Computed values

- Ru₂Ni (P3̄m1), +2.4% biaxial strain in the (0001) plane: DFT-PBEsol computed electronic band gap 0.00 eV
- Ba₄BiAsI₂ (P2/m): r2SCAN+rVV10 shifted to the HSE06 gap computed offset of the absorption onset above the band gap 0.22 eV, E_onset (direct absorption, α = 10/μm) 2.24 eV, α_dir(589 nm) 8.7 per μm, ideal solar conversion efficiency of a 0.5 micron thick PV cell without phonon-assisted absorption 28.6 %
- Sc₃Zr₂N₅ (C2/m): DFT-r2SCAN theoretical density 5.54 g/cm^3, formation energy ΔEcp relative to the most competing phases 0 meV/atom, electronic DOS g(EF) 0.20 per eV per atom
- NiCu₄ (I4/m): mBEEF average DOS within approximately ±0.4 eV of the Fermi level 0.478 states/eV per atom
- ordered Zn₀.₅Cd₀.₅S₀.₂₅Se₀.₅Te₀.₂₅ (Cm): DFT-r2SCAN ΔE_mix vs. Cm Zn₄SSe₂Te and Cm Cd₄SSe₂Te 16.76 meV/atom
- Mo₂BC (Cmcm): rVV10 B0 305 GPa
- C₁₀H₁₈ (P2₁/c), at 0.5 GPa: HSE06+D3 computed electronic band gap 7.57 eV
- Gd3Y13O24 (C2), (110) surface, ending in O over GdO, from the bulk band edges: DFT-HSE06 E_vac − E_CBM 0.37 eV
- BaNi₂Ti₂O₇ (I4/mmm): HISS (remark: not the ground state) average volume per atom 11.0 Å³ per atom
- TiVSe₄ (P2/m): r2SCAN+rVV10 local magnetic moment on Ti 0.10 μ_B, local magnetic moment on V 1.32 μ_B
- BaPd₂In (P6₃/mmc): DFT-r2SCAN interband part of Im ε(ω) at a photon energy of 0.5 eV 55, interband part of Im ε(ω) at a photon energy of 0.75 eV 26, interband part of Im ε(ω) at a photon energy of 1 eV 13, interband part of Im ε(ω) at a photon energy of 1.25 eV 7.2, interband part of Im ε(ω) at a photon energy of 1.5 eV 5.7, interband part of Im ε(ω) at a photon energy of 2 eV 7.0
- CdGa₂SnAs₄ (I4̄2m): DFT-HSE06 computed electronic band gap 0.63 eV
- AgZn2AlO4 (I-42m): DFT-r2SCAN static εr 8.9
- ordered Mg₀.₂Cd₀.₈Se (I4̄): DFT-PBEsol (remark: doubtful) direction-averaged optical dielectric constant 7.006, long-wavelength refractive index n∞ averaged over polarisation directions 2.647
- Heusler Ni₂HfAl (Fm3̄m): revPBE magnetic moment 0.00 μB/atom
- BeGa₂Te₄ (I4̄): DFT-r2SCAN average volume per atom 28.9 Å³ per atom
- Co2PtNi2Al3 (Cmmm), neutral Ni vacancy, 32-atom cell: DFT-PBEsol average DOS within approximately ±0.4 eV of the Fermi level 0.806 states/eV per atom
- Ag2SbAlTe4 (C2): DFT-r2SCAN directionally averaged hole effective mass (harmonic mean) 0.443 mₑ
- Cu₂AgAl₃S₆ (C2): DFT-r2SCAN heat of formation -0.94 eV/atom
- BaBi(SeO₃)₂Cl (Cmc2₁): DFT-r2SCAN strongest IR peak position 613 1/cm, integrated IR intensity (strongest peak) 1237 km/mol, total IR intensity 6906 km/mol, frequency of the highest polar LO mode 826 1/cm
- Ba₂Sb₂S₅ (Ima2): r2SCAN+rVV10 shifted to the HSE06 gap computed offset of the absorption onset above the band gap 0.15 eV, E_onset (direct absorption, α = 10/μm) 2.15 eV, α_dir(589 nm) 9.2 per μm, ideal solar conversion efficiency of a 0.5 micron thick PV cell without phonon-assisted absorption 27.5 %
- ZrRh₃B (Pm3̄m): DFT-r2SCAN elongation ratio of the Wulff shape 1, flatness of the crystal's equilibrium form 1, surface energy weighted by Wulff facet area fractions 2.259 J m⁻², E_form (5 nm NP) -0.559 eV/atom, degree of sphericity of the equilibrium crystal habit 0.98
- α-MoTe₂, +1% biaxial strain in the (0001) plane: DFT (LDA) computed direct band gap 0.911 eV; vs lab value: MoTe2 (P63/mmc): smallest direct gap = 1.06 eV (roughly, as the A exciton's energy, at an unstated temperature, by spectroscopic ellipsometry, on exfoliated multilayer flakes)
- LiInSnTe3Se (P1): DFT-HSE06 (remark: without LO-TO splitting) highest-frequency Γ mode without LO–TO splitting 309 1/cm
- delafossite CuScO₂ (R3̄m), temperature: 300: Boltzmann equation in r2SCAN+U minimum over directions of the lattice thermal conductivity κl at 300 K from Boltzmann transport using r2SCAN with a Hubbard U correction 20.92 W/(m·K), r2SCAN+U BTE mode-averaged phonon linewidth normalized by frequency at 300 K 1.55 %, off-diagonal share of the phonon thermal conductivity at 300 K in an r2SCAN+U BTE calculation 0.60 %
- CdAlCl₄ (P1̄): r2SCAN+rVV10 rate of change of the band gap with pressure -12.7 meV/GPa, computed derivative of the band gap with respect to ln V 0.14 eV, computed direct-gap volume deformation potential aV -0.39 eV, bulk modulus −V(∂P/∂V) 11.1 GPa
- CdGa4P4S (R3m), O on P's site, site 3a at 0 0 0.05: DFT-HSE06 trap level Et − Ev (+/0) 1.38 eV, trap depth Ec − Et (+/0) 0.98 eV, trap level Et − Ev (0/-) 1.39 eV, trap depth Ec − Et (0/-) 0.97 eV
- GeSiO4 (Cmmm), on the lattice of SnSiO4: DFT-PBEsol G_VRH 106.2 GPa, E_VRH 243.4 GPa, Poisson's ratio (Voigt–Reuss–Hill average) 0.146, longitudinal sound speed in the polycrystalline material 7.467 km/s, shear sound speed (polycrystalline) 4.809 km/s
- CaPd₃O₆ (Cmmm): DFT-r2SCAN magnetic moment 0.00 μB/atom
- RbCdBiI6 (P312), at 6 GPa: r2SCAN+D3(BJ)-ATM direction-averaged optical dielectric constant 5.156, long-wavelength refractive index n∞ averaged over polarisation directions 2.271, birefringence Δn (ne − no) -0.090
- C2N4O4S3 (C2/c), -1% biaxial strain in the (001) plane: HSE06+D3 cell parameter a 14.25 angstrom, unit-cell parameter b 8.368 angstrom, cell length c 8.609 angstrom, theoretical density 1.978 g/cm^3, average nearest-neighbour interatomic distance 1.370 angstrom, shortest N–X distance (X in the first shell) 1.218 angstrom; vs lab value: C2N4O4S3 (C2/c): b = 8.436 Å (single crystal, 293 K, single-crystal X-ray diffraction, on the paper's own axes)
- HfTaZn₂ (P4/mmm): SCAN computed electronic band gap 0.00 eV